Q: What does HSE06 give for beta-cristobalite SiO2 in No. 122 (+4.5% (110) biaxial strain, out-of-plane dimension fixed) (remark: without LO-TO splitting)?
A: The highest phonon wavenumber at q = 0 (without LO–TO splitting) is 1173 cm^-1.
When unstrained SiO2 (P42/mnm) is measured, the highest zone-centre phonon is 966.2 cm⁻¹ (Raman).

Task: estimate the r2SCAN result for BaBiRuO6 in No. 149 (remark: without LO-TO splitting).
Answer: highest phonon wavenumber at q = 0 (without LO–TO splitting) 648 cm^-1

Q: What does MACE-MPA-0 (machine-learned potential) give for LaCu2Ga2 in P4/nmm (remark: without LO-TO splitting)?
A: The highest phonon wavenumber at q = 0 (without LO–TO splitting) is 183 cm^-1.

Q: What does r2SCAN give for SrBi2O6 in P63/mcm (remark: without LO-TO splitting)?
A: The highest phonon wavenumber at q = 0 (without LO–TO splitting) is 578 cm^-1.

Task: estimate the HSE03 result for B2 RhAl in Pm-3m (-3% biaxial strain in the (110) plane) (remark: without LO-TO splitting).
Answer: highest phonon wavenumber at q = 0 (without LO–TO splitting) 348 cm^-1

Task: estimate the PBEsol result for Sn2GeSi in C2 (remark: without LO-TO splitting).
Answer: highest phonon wavenumber at q = 0 (without LO–TO splitting) 429 cm^-1

Q: What does r2SCAN give for Er2(C2O4)(HPO3)2·4H2O in No. 2 (remark: without LO-TO splitting)?
A: The highest phonon wavenumber at q = 0 (without LO–TO splitting) is 3688 cm^-1.

Q: What does MACE-MPA-0 (machine-learned potential) give for MgNi2Ga in No. 123 (remark: without LO-TO splitting)?
A: The highest phonon wavenumber at q = 0 (without LO–TO splitting) is 279 cm^-1.

Q: What does MACE-MPA-0 (machine-learned potential) give for Y5Sc3Sb8 in No. 166 (remark: without LO-TO splitting)?
A: The highest phonon wavenumber at q = 0 (without LO–TO splitting) is 208 cm^-1.

Task: estimate the r2SCAN result for CaO3 in No. 41 (+1.5% (001) biaxial strain, out-of-plane dimension fixed) (remark: without LO-TO splitting).
Answer: highest phonon wavenumber at q = 0 (without LO–TO splitting) 925 cm^-1

Q: What does r2SCAN give for MgHg4S4Se in No. 160 (remark: without LO-TO splitting)?
A: The highest phonon wavenumber at q = 0 (without LO–TO splitting) is 355 cm^-1.

Q: What does r2SCAN+rVV10 give for Sr3P4 in No. 43 (remark: without LO-TO splitting)?
A: The highest phonon wavenumber at q = 0 (without LO–TO splitting) is 407 cm^-1.

Q: What does r2SCAN give for YAgZrS4 in Imma (remark: without LO-TO splitting)?
A: The highest phonon wavenumber at q = 0 (without LO–TO splitting) is 342 cm^-1.

Task: estimate the SevenNet-l3i5 (machine-learned potential) result for LuCuO3 in No. 167 (remark: without LO-TO splitting).
Answer: highest phonon wavenumber at q = 0 (without LO–TO splitting) 574 cm^-1

Task: estimate the PET-OMAD-S (machine-learned potential) result for Cd3BeS3Te in No. 160 (remark: without LO-TO splitting).
Answer: highest phonon wavenumber at q = 0 (without LO–TO splitting) 465 cm^-1

Q: What does r2SCAN+rVV10 give for SbF4 in No. 14 (remark: without LO-TO splitting)?
A: The highest phonon wavenumber at q = 0 (without LO–TO splitting) is 701 cm^-1.